Calculated properties

HSE06 gives AgInW2O8 (P2/c) a theoretical band gap of 3.53 eV. Experimentally, AgInW2O8 (P2/c) has a band gap of 3.12 eV (nanostructure, UV-vis diffuse reflectance).
r2SCAN gives SrYNi2As2 (P-3m1) a C11 of 186 GPa, a C12 of 86.6 GPa, a C13 of 45.9 GPa, a C33 of 131 GPa, a C44 of 43.7 GPa and a C14 of 0.8 GPa.
r2SCAN gives a C1 Sc6 Sn2(111) slab (No. 225) (top layer Sc₃Sn, then C) a Δz of surface Sc (positive away from the slab center) of -0.01 angstrom and a Δz of surface Sn (positive away from the slab center) of 0.04 angstrom.
r2SCAN gives Co3 Fe5 Ni2 (No. 166) an enthalpy of formation of -0.10 eV/atom.
r2SCAN with HSE06 band edges gives a hydrogen interstitial defect in O17 P6 Sr2 (No. 4) (under the most favorable growth conditions for the defect) a ΔE_f(q = +1) with the Fermi energy at the VBM of -2.41 eV and a ΔE_f(q = -1) with the Fermi energy at the VBM of 5.51 eV.
r2SCAN gives Be2 F8 K1 Tl3 (No. 164) a CBM effective mass of 0.54 m_e.
r2SCAN gives Au3 Dy3 Sb4 (No. 220) (remark: 4f levels left out) an energy above the hull (EAH) of 0.0 meV per atom, a crystal density of 10.79 g/cm3 and a formation enthalpy with spin-orbit coupling of -0.935 eV/atom.
r2SCAN predicts that Co1 Mo1 Nb6 (No. 139) has a main component V_zz of the EFG tensor at Mo of -10.4 ×10²¹ V/m², a (V_xx − V_yy)/V_zz at the Mo site of 0.00, a size of the Mo NMR quadrupolar coupling C_Q of 5.55 MHz, a highest Mo NQR frequency of 1.67 MHz, a main component V_zz of the EFG tensor at Co of -0.81 ×10²¹ V/m² and a (V_xx − V_yy)/V_zz at the Co site of 0.00.
r2SCAN+rVV10 predicts that Ba2 Sb2 Se5 (No. 4) has a Sb–Se nearest-neighbor distance of 2.52 angstrom and a Ba–Se nearest-neighbor distance of 3.29 angstrom.
r2SCAN, against HSE06's band edges gives potassium substituting for barium in Ba1 Pb1 Se2 (No. 14) an acceptor ionization energy ΔE_A from the valence band edge of 0.22 eV, a deepest defect transition level, from the nearer of the VBM and CBM of 0.22 eV, a defect-related photoluminescence (PL) peak energy of 1.42 eV and a classical capture barrier of 1.37 eV.
r2SCAN+rVV10 with HSE06 band edges predicts that bromine substituting for selenium in Se3 Zr1 (No. 11) (2e position (0.74, 0.25, 0.45), grown under conditions most conducive to this defect) (remark: further charges may be stable) has a ΔE_f(q = +1) with the Fermi energy at the VBM of 0.09 eV and a ΔE_f(q = 0) with the Fermi energy at the VBM of 1.09 eV.
r2SCAN predicts that CaAu4In2Al (R-3m) has a hyperbolic bandwidth of 0.00 eV and a mean imaginary dielectric constant ε₂ due to interband transitions at wavelengths of 800 to 2500 nm of 45.
r2SCAN predicts that Bi4 Cd1 Ga4 S1 (No. 160) has a cell length a of 4.442 angstrom, a unit-cell parameter c of 53.98 angstrom, a crystal density of 6.802 g/cm3 and an avg. NN distance r_NN of 2.645 angstrom.
r2SCAN gives orthorhombic perovskite PrRuO₃ (remark: 4f levels left out; 4f moments left out) a bandgap pressure coefficient α_P of -9.7 meV/GPa, a theoretical band-gap deformation potential dE_g/d ln V of 1.90 eV, a theoretical direct band gap deformation potential ∂E_g,dir/∂ln V of 1.76 eV, a slope of ln(magnetic moment) vs. ln(volume) of 0.68 and a bulk modulus of 195 GPa.
r2SCAN gives ScHfNiRh (F-43m) an imaginary dielectric function ε_2 (interband only) at 0.5 eV of 58, an imaginary dielectric function ε_2 (interband only) at 0.75 eV of 21, an imaginary dielectric function ε_2 (interband only) at 1 eV of 11, an imaginary dielectric function ε_2 (interband only) at 1.25 eV of 8.5, an imaginary dielectric function ε_2 (interband only) at 1.5 eV of 8.0 and an imaginary dielectric function ε_2 (interband only) at 2 eV of 9.1.
r2SCAN gives Al6 Cr1 Zr1 (No. 123) an Al–Al nearest-neighbor distance of 2.76 angstrom, a Cr–Al nearest-neighbor distance of 2.76 angstrom and a Zr–Al nearest-neighbor distance of 2.76 angstrom.